Simulation summary

Within r2SCAN, In₂GaBNP₃ (No. 1) (+2% biaxial strain in the (010) plane, other dimensions held) is found to have an electron effective mass of 0.12 electron masses.
Within r2SCAN with HSE06 band edges, Sr on Y's site in Sr2YSbO6 (P21/c) is found to have a unpaired electrons (charge +1) of 0.00, a unpaired electrons (charge 0) of 1 and a unpaired electrons (charge -1) of 0.00.
KMgSbBr6 (P312) was studied in OFR2 (remark: doubtful), where its electron effective mass equals 1.00 electron masses.
Within r2SCAN+U, V₅W₃O₂₀ (No. 2) is found to have a formation energy of -2.29 eV per atom.
Within r2SCAN, Y₂TiIr₃Si₄ (No. 115) is found to have a bulk modulus of 168 GPa.
Within HSE06 + spin-orbit coupling, holes in SrZrWO₆ (No. 163) is found to have a Seebeck coefficient at 600 K (doping 1e+18 per cm³) of 785 μV/K, a Seebeck coefficient at 600 K (doping 1e+19 per cm³) of 587 μV/K, a Seebeck coefficient at 600 K (doping 1e+20 per cm³) of 389 μV/K and a Seebeck coefficient at 600 K (doping 1e+21 per cm³) of 193 μV/K.
Ca₂ZnAsP (No. 36) was studied in r2SCAN, where its static dielectric constant equals 16.1.
A P–H defect pair (P_Si–Hᵢ) in hafnon (hafnium silicate) was studied in r2SCAN, where its transition level above valence band (+2/0) equals 3.35 eV and its transition level above valence band (0/-2) equals 5.12 eV.
Within r2SCAN, SrCu2O3 (Cmmm) (at 300 K) is found to have a median speed (heat carriers along the best direction) of 2.9 km/s and a median lifetime (heat carriers along the best direction) of 4.9 ps.
Within r2SCAN, Nb₆VIn (No. 200) is found to have a magnetisation of 0.091 T and a spin polarisation at Fermi level of -38 %.
Within r2SCAN+rVV10, CuPSe₃ (No. 12) is found to have a mean Bader charge (Cu) of 0.57 e, a mean Bader charge (P) of 0.40 e and a mean Bader charge (Se) of -0.32 e.
Within r2SCAN+rVV10 with HSE06 band edges, S-site O (O_S) in cinnabar (mercury sulfide) (in the growth that favours it most) is found to have a formation energy with Fermi level at valence band top (charge +2) of 0.48 eV, a formation energy with Fermi level at valence band top (charge +1) of 1.75 eV, a formation energy with Fermi level at valence band top (charge 0) of 1.18 eV, a formation energy with Fermi level at valence band top (charge -1) of 3.52 eV and a formation energy with Fermi level at valence band top (charge -2) of 5.49 eV.
Within r2SCAN+U+rVV10, NaLiCoBr4 (I-4) is found to have a field gradient Vzz (Br) of 16.1 ×10²¹ V/m², a field gradient's asymmetry (Br) of 0.35, a quadrupole coupling size (Br) of 120 MHz and a highest NQR line (Br) of 61.5 MHz.
Within r2SCAN+rVV10, tetragonal AuBr (001) covered by cubic BaSe (100) is found to have a work of separation of 0.260 J/m², a shortest distance across of 3.35 Å and an interface dipole of -0.306 eV.
Fe2VAl (Fm-3m) was studied in r2SCAN, where its formation energy equals -0.26 eV per atom.
Within HSE06+D3, a freestanding sheet of CaPS₃ (No. 148) (2 layers) is found to have a cleavage energy of 0.19 J/m².
Within r2SCAN+SOC, Bi substituting for Ge (site 1 of 3) in La2Cu4Ge3As (P4mm) (1 in 9) (remark: doubtful: it includes the strain energy of another functional's geometry) is found to have a substitution energy of 1.04 eV.
Within r2SCAN, TaRuRhGe (No. 119) is found to have a bulk modulus of 253 GPa.
Rb2TlGaF6 (Fm-3m) was studied in r2SCAN, where its electrons per atom (filled shells, Ga 4s) equals 0.4, its band centre from the valence band top (filled shells, Ga 4s) equals -6.39 eV, its electrons per atom (filled shells, Ga 4p) equals 0.6, its band centre from the valence band top (filled shells, Ga 4p) equals -4.34 eV, its electrons per atom (filled shells, F 2p) equals 5.6 and its band centre from the valence band top (filled shells, F 2p) equals -2.99 eV.
Within r2SCAN+U+rVV10, RbTlFe₂Cl₈ (No. 12) is found to have a distance to the next valence band of its spin of 0.00 eV.
Within r2SCAN+rVV10, silver nitrite (No. 44) (remark: elastically unstable) is found to have an elastic constant (C44) of 15.8 GPa, an elastic constant (C55) of -1.5 GPa and an elastic constant (C66) of -2.2 GPa.
Within HSE06, alpha-silver gallium oxide (at 10 GPa) is found to have a computed smallest direct gap of 3.764 eV. As measured, AgGaO2 (Pna21) at ambient pressure has a band gap of 2.2 eV (powder).
calcium ferrite-type CaAl₂O₄ (No. 62) was studied in r2SCAN, where its density equals 4.00 g/cm³, its energy above competing phases equals 32 meV/atom and its cohesive energy equals 6.24 eV/atom. When CaAl2O4 (P21/c) is measured, the density is 2.98 g/cm³.
Ba3Sr3As2P4 (P-62m) was studied in r2SCAN+rVV10, where its volume equals 31.4 Å³ per atom.